Computed values

1. Cu12MgAl3S16 [I-43m]: r2SCAN meta-GGA shear modulus 23 GPa, Young's modulus 63 GPa
2. Ba8AuAs5 [I-4]: r²SCAN+rVV10 shear modulus 19.4 GPa, Young's modulus 48.5 GPa, Poisson ratio 0.25, density 5.67 g/cm³, hydrostatic bulk modulus 32.8 GPa, universal anisotropy index 0.39
3. orthorhombic zinc monoantimonide: r2SCAN meta-GGA shear modulus 35.1 GPa, Young's modulus 87.0 GPa, Poisson ratio 0.24, density 6.36 g/cm³, hydrostatic bulk modulus 55.4 GPa, universal anisotropy index 0.29 [measured: shear modulus = 32.16 GPa (single crystal, 300 K, Hill average of ultrasonic elastic constants), Young's modulus = 80.6 GPa (single crystal, 300 K, Hill average of ultrasonic elastic constants), Poisson's ratio = 0.253 (single crystal, 300 K, Hill average of ultrasonic elastic constants), density = 6.33 g/cm³ (300 K), bulk modulus = 54.8 GPa (roughly, at 300 K, from ultrasonic elastic constants)]
4. LuNiSn [Pnma]: r2SCAN meta-GGA shear modulus 47 GPa, Young's modulus 124 GPa